DFT results

## HgBe4Se2Te3 [R3m]
PBEsol results
mean atomic volume: 22.2 Å³/atom

## CoNi5 [C2/m], +2% biaxial strain in the (001) plane
MEAM (force field) results
mean atomic volume: 11.3 Å³/atom

## CaCu2O2 [I41/amd]
rigid-ion Morse (force field) results
remark: doubtful: it relaxed to a cell whose proportions differ from the given one's by over 8%
mean atomic volume: 11.4 Å³/atom

## Pt7I8Br6 [Cmce]
r²SCAN results
mean atomic volume: 34.2 Å³/atom

## NbAg [P4/nmm]
r²SCAN results
mean atomic volume: 17.6 Å³/atom

## Al3N2Sb [I-4m2]
r²SCAN results
mean atomic volume: 15.7 Å³/atom

## Al3As2Sb [P6_3mc]
PBEsol results
mean atomic volume: 24.8 Å³/atom

## MgCl2 [I-42d]
PBEsol results
remark: doubtful
mean atomic volume: 30.8 Å³/atom
measured: MgCl2 (P-3m1): volume 22.68 Å³/atom (diffraction)

## PaCoGeH [P-6m2]
r²SCAN results
mean atomic volume: 13.8 Å³/atom

## AmBrCl [Pnma]
r2SCAN+rVV10 results
mean atomic volume: 26.0 Å³/atom

## Na2ZnSn2S6 [Fdd2]
PBE+D3 results
mean atomic volume: 24.8 Å³/atom
measured: volume 25.28 Å³/atom (293 K, diffraction)

## TiAg [Pm-3m]
PBEsol results
mean atomic volume: 16.9 Å³/atom
measured: TiAg (P4/mmm): volume 17.17 Å³/atom (diffraction)

## velikite (Cu2HgSnS4)
HSE06 results
mean atomic volume: 21.6 Å³/atom

## cubic CaZrO3 [Pm-3m]
LDA results
mean atomic volume: 13.5 Å³/atom
measured: volume 12.99 Å³/atom (diffraction)

## Ir2Ga5 [C2/c], -1% uniaxial strain along [010]
HSE06 results
mean atomic volume: 16.1 Å³/atom

## Cr6C3N [R3]
r²SCAN results
mean atomic volume: 9.8 Å³/atom

## TaCo2 [Cmcm]
PBEsol results
mean atomic volume: 12.3 Å³/atom
measured: TaCo2 (Fd-3m): volume 12.59 Å³/atom (diffraction)

## Ru2RhPt [P4mm]
r²SCAN results
mean atomic volume: 14.0 Å³/atom

## Li4SiGeTe6 [Pmm2], 1 + 1 superlattice
HSE06 results
mean atomic volume: 29.7 Å³/atom

## CoPdAu2In [P3m1], +2% uniaxial strain along [0001]
r²SCAN results
mean atomic volume: 18.3 Å³/atom

## CuAl2-type AgIn2, at 2 GPa
PET-MAD-S 1.6 (machine-learned potential) results
mean atomic volume: 21.8 Å³/atom
measured: AgIn2 (I4/mcm) at ambient pressure: volume 22.17 Å³/atom (diffraction)

## C14H8Hg2I4S6 [P-1], +1.5% biaxial strain in the (001) plane
rVV10 results
mean atomic volume: 18.2 Å³/atom
measured: unstrained C14H8Hg2I4S6 (P-1): volume 17.91 Å³/atom (100 K, diffraction)

## CaCd7O8 [P3m1]
vdW-DF3-opt2 results
mean atomic volume: 16.6 Å³/atom

## W, +1.5% uniaxial strain along [110]
GFN1-xTB (tight binding) results
mean atomic volume: 17.2 Å³/atom
measured: unstrained W (Im-3m): volume 15.85 Å³/atom (diffraction)

## TiGeTe6 [C2/m]
r2SCAN+rVV10 results
mean atomic volume: 29.8 Å³/atom

## Au4Ge [I-42m]
PBEsol results
mean atomic volume: 18.4 Å³/atom

## AuMo6Se6 [C2/m]
r2SCAN+rVV10 results
mean atomic volume: 21.7 Å³/atom

## CdNb2O6 [C2/m], -1.2% biaxial strain in the (001) plane
PET-OMAD-S (machine-learned potential) results
mean atomic volume: 13.1 Å³/atom

## Fe3GaN [R-3m]
r²SCAN results
mean atomic volume: 11.1 Å³/atom

## Ca2Cu2Si3 [Cmcm]
r²SCAN results
mean atomic volume: 17.9 Å³/atom

## Zr3Mo2 [R-3m]
SevenNet-0 (machine-learned potential) results
mean atomic volume: 19.7 Å³/atom

## Fe2CoNi [Pmmm]
SevenNet-l3i5 (machine-learned potential) results
mean atomic volume: 11.4 Å³/atom